First-principles data

B2 MgLa (space group Pm-3m) / MACE-MPA-0 (machine-learned potential) / B0: 38 GPa
tetragonal MgZn₂O₃ (space group I-4m2) / GLLB-SC / electron band mass: 0.32 m_e
monoclinic La₂CrVO₆ (space group P2₁/c) / r2SCAN+U / highest magnetic moment on any atom: 2.37 μB / magnetisation μ0M: 0.00 T / FM stabilisation energy against the most favourable competing order: -44 meV per magnetic atom
cubic BiPb₂TaO₆ (space group Fm-3m) / revPBE / orientationally averaged effective hole mass (harmonic average): 0.345 m_e
anti-rutile dititanium nitride, uniaxially strained by +1.6% along [110] / PBEsol / near-Fermi-level density of states (DOS, window half-width ≈ 0.2 eV): 0.481 states/eV per atom / Drude plasma energy ħω_p averaged over directions: 3.805 eV / ρ0λ averaged over transport directions: 12.99 10⁻¹⁶ Ω m² / strain energy: 3.541 meV/atom / uniaxial stress (tension positive): 5.837 GPa
trigonal Sn₂Sb₂Te₅ (space group P-3m1) / optB86b-vdW / computed VBM–CBM gap: 0.13 eV
tetragonal Ba₂PbHfO₆ (space group P4/mbm) / HSE06 / computed VBM–CBM gap: 1.96 eV
hexagonal TaWN₂ (space group P-6m2) / PBEsol (remark: doubtful) / phonon-limited in-plane resistivity ρab at room temperature: 30.99 μΩ cm / phonon-limited resistivity along the c axis at room temperature: 24.42 μΩ cm / e-ph coupling constant: 1.040
monoclinic Pd₉In (space group C2) / PBE / net magnetization: 0.00 μB per atom
YZrCN (space group P4/mmm) / r²SCAN / net magnetization: 0.00 μB per atom
LiPt (space group P-6m2) / PBEsol / ρ(300 K): 4.4 μΩ cm
monoclinic Li₂CdSiO₄ (space group C2/m), (001) in-plane biaxial strain of -1.2% / HSE06@PBE / computed min. direct gap: 4.355 eV
cubic TiNbMo₂ (space group Fm-3m) / PBEsol / mean free path of electrons at room temperature: 5.254 nm
monoclinic NaAsS₂ (space group P2₁) / r²SCAN / D_calc: 2.84 g/cm³ / decomposition energy (negative if stable): 7 meV/atom / cohesive energy: 3.17 eV atom⁻¹; vs experimental value: NaAsS2 (monoclinic, P21/c): density = 2.86 g/cm³ (directly measured density)
Ba2Mn3FeSb4 (space group Cmme) / r²SCAN / highest magnetic moment on any atom: 4.15 μB / magnetisation μ0M: 0.00 T / FM stabilisation energy against the most favourable competing order: -221 meV per magnetic atom
rhombohedral KNa(NO₃)₂ (space group R3m) / r2SCANh / cell volume per atom: 13.7 Å3/atom
LiGaCl4 (space group P21/c) / r2SCAN+rVV10 / D_calc: 2.60 g/cm³ / decomposition energy (negative if stable): -44 meV/atom / cohesive energy: 3.31 eV atom⁻¹
hexagonal Ti₃Ni₃Si₂B (space group P-62m) / PBE / formation enthalpy: -0.70 eV atom⁻¹
CuCo2O3 (space group R-3m) / r2SCAN+U / highest magnetic moment on any atom: 2.40 μB / magnetisation μ0M: 0.91 T / absolute value of the spin polarization at EF: 100 % / FM stabilisation energy against the most favourable competing order: 9 meV per magnetic atom
monoclinic MnGe₄Te₅ (space group Cm) / r²SCAN / formation enthalpy: -0.11 eV atom⁻¹
Li3Fe6Ge4 (space group P6/mmm) / r²SCAN / D_calc: 5.90 g/cm³ / decomposition energy (negative if stable): 110 meV/atom / cohesive energy: 3.78 eV atom⁻¹ / Fermi-level density of states: 0.23 per eV per atom
fluorite-type AuIn₂, (111) in-plane biaxial strain of +3% / r²SCAN / ρ(300 K): 9.6 μΩ cm; vs experimental value: unstrained AuIn2 (Fm-3m): resistivity = 8 μΩ cm (295 K, quoted from Jan et al.)
CaSiN2 (space group P212121) / HSE06 / net magnetization: 0.00 μB per atom
hexagonal indium nitride, (0001) biaxial strain, ε∥ = +2.4%, ε⊥ = 0 / AM05+SOC / computed VBM–CBM gap: 0.00 eV; vs experimental value: unstrained InN (P63mc): band gap = 0.7 eV (photoluminescence)